As measured, NTa (P6/mmm) has a volume of 11.31 Å³/atom (diffraction). Within r²SCAN, NTa (#221) is found to have a volume of 12.6 Å³/atom. K2TlGa3F12 (R-3m) was studied in r²SCAN shifted to the HSE06 gap, where its onset of direct absorption at 1 per μm equals 6.01 eV, its theoretical onset above band gap equals 0.16 eV, its onset of direct absorption at 10 per μm equals 6.13 eV, its direct absorption at 589 nm equals 0.00 per μm and its efficiency of an ideal solar cell 0.5 μm thick by direct absorption equals 0.0 %. Fd-3m La2Zr2O7(110) on Cmce BaSiN2(010) was studied in r²SCAN+rVV10, where its work of separation equals 0.72 J/m², its shortest distance across equals 2.38 Å and its interface dipole equals 1.40 eV. Within r²SCAN, full-Heusler MnPbRh2 is found to have a mean Bader basin volume (Rh) of 17.7 Å³, a mean Bader basin volume (Mn) of 11.3 Å³ and a mean Bader basin volume (Pb) of 17.6 Å³. Within r²SCAN, Hf2NbNi (#123) is found to have a states at the Fermi level per eV per atom of its element (Hf 5d) of 0.84, a states at the Fermi level per eV per atom of its element (Nb 4d) of 0.85 and a states at the Fermi level per eV per atom of its element (Ni 3d) of 0.41. Within r²SCAN, La5O13Si3(10-10) (#176) (a half layer of O termination above La, from the bulk band edges) is found to have a surface electron affinity of 1.98 eV. Within r²SCAN+rVV10, BiLa4SeTe2 (#10) is found to have a states at the Fermi level per eV per atom of its element (La 5d) of 0.73, a states at the Fermi level per eV per atom of its element (La 4f) of 0.16, a states at the Fermi level per eV per atom of its element (Bi 6s) of 0.003, a states at the Fermi level per eV per atom of its element (Bi 6p) of 0.10, a states at the Fermi level per eV per atom of its element (Te 5s) of 0.004 and a states at the Fermi level per eV per atom of its element (Te 5p) of 0.067. Within r²SCAN, BO3Y (#63) is found to have a field gradient Vzz (Y) of 10.2 ×10²¹ V/m², a field gradient's asymmetry (Y) of 0.07, a field gradient Vzz (B) of 2.71 ×10²¹ V/m², a field gradient's asymmetry (B) of 0.11, a quadrupole coupling size (B) of 2.66 MHz and a highest NQR line (B) of 1.33 MHz. AgIr2Mg6 (#164) was studied in r²SCAN, where its volume equals 17.0 Å³/atom. AgInSeTe (#160) was studied in r²SCAN, where its volume equals 31.1 Å³/atom. MnNbO3 (P-1) (at 300 K) was studied in r²SCAN+U, where its frequency below which heat is carried (50%) equals 67 cm-1 and its frequency below which heat is carried (90%) equals 193 cm-1. Within r²SCAN, LiPSr (#62) is found to have a formation energy of -1.15 eV/atom.